{"formula": "BaCu6O4", "sg": "Pnna", "case": "temperature: 300", "xc": "r²SCAN+U", "lattice thermal conductivity along the most conductive direction at 300 K (BTE, r2SCAN+U) [W/m·K]": 1.08, "r2SCAN+U BTE mean phonon thermal conductivity at 300 K neglecting phonon-isotope scattering [W/m·K]": 0.98, "four-phonon contribution to the total scattering rate of heat-carrying phonons at 300 K (BTE, r2SCAN+U) [%]": 17.5, "mean free path at which the normalized cumulative κph reaches 0.5 at 300 K in r²SCAN+U BTE calculations [nm]": 12.7, "lattice thermal conductivity along the a axis at 300 K from the Boltzmann transport equation with r2SCAN+U [W/m·K]": 0.81, "lattice thermal conductivity along the b axis at 300 K (BTE, r2SCAN+U) [W/m·K]": 1.08}
{"formula": "Tl3Y2NpTe6", "sg": "C2/m", "xc": "r²SCAN+rVV10", "average electron effective mass [m₀]": 0.58}
{"formula": "perovskite BiInO3", "sg": "Pna2_1", "case": "-1.2% biaxial strain in the (001) plane", "xc": "PBEsol", "mean atomic volume [Å^3/atom]": 14, "measured": "unstrained BiInO3 (Pna21): volume 13.99 Å³/atom (diffraction)"}
{"formula": "Ag3Zn2F7", "sg": "I4/mmm", "xc": "r2SCAN", "elastic stiffness C11 [GPa]": 130, "elastic stiffness C12 [GPa]": 56.9, "elastic stiffness C13 [GPa]": 68.1, "elastic stiffness C33 [GPa]": 130, "elastic stiffness C44 [GPa]": 8.3, "elastic stiffness C66 [GPa]": 18.7}
{"formula": "CsCl-type NdTl", "xc": "r2SCAN", "imaginary part of the interband dielectric function at 3 eV": 10, "imaginary part of the interband dielectric function at 5 eV": 10}
{"formula": "Eu2BiVO6", "sg": "Cmc2_1", "xc": "r2SCAN", "Bi quadrupolar coupling magnitude [MHz]": 276, "highest zero-field quadrupole resonance frequency of the Bi nuclei [MHz]": 45.7, "V-site Vzz [×10²¹ V/m²]": -3.47, "vanadium electric field gradient (EFG) asymmetry parameter": 0.74, "V quadrupolar coupling magnitude [MHz]": 4.36, "highest zero-field quadrupole resonance frequency of the V nuclei [MHz]": 0.880}
{"formula": "NbMoS3Se", "sg": "P3m1", "xc": "r²SCAN+D3(BJ)", "mean atomic volume [Å^3/atom]": 19}
{"formula": "ordered Ga0.5Al0.5P", "sg": "P-4m2", "case": "carbon dopant on a phosphorus site, in the growth that favours it most", "xc": "r²SCAN with HSE06 band edges", "formation energy ΔEf with the Fermi level at the center of the bandgap [eV]": 1.27}
{"formula": "Pr5Si2O8(SeO3)3F", "sg": "P-1", "case": "Pr vacancy, site 2i at 0.35 0.47 0.26", "xc": "r²SCAN with HSE06 band edges", "remark": "further charges may be stable", "PL band width W(300 K) for electron capture by the -2 state [eV]": 0.74}
{"formula": "Ba3AlN3", "sg": "P2_1/c", "xc": "HSE06", "calculated Eg^dir [eV]": 2.28, "calculated SOC-corrected band gap [eV]": 2.19, "D_calc [g/cm^3]": 5.84, "energy relative to competing phases [meV per atom]": 75}
{"formula": "Ni5Rh2Cu2", "sg": "C2/m", "xc": "r2SCAN", "plasma energy ħω_p [eV]": 4.65, "root-mean-square Fermi velocity [×10⁵ m/s]": 3.38, "electrical resistivity times electron MFP [×10⁻¹⁶ Ω m²]": 10.7, "lowest plasma frequency ωp [eV]": 4.24, "largest intraband plasma frequency [eV]": 4.93, "ρλ product along the best axis [×10⁻¹⁶ Ω m²]": 9.69}
{"formula": "C2/c Nb2O5(100) on R3m MoS2(0001)", "xc": "r²SCAN+rVV10 with HSE06 band edges", "valence band offset ΔEv (positive if lower in MoS2) [eV]": -2.87, "conduction band offset ΔEc (positive if lower in MoS2) [eV]": -0.17}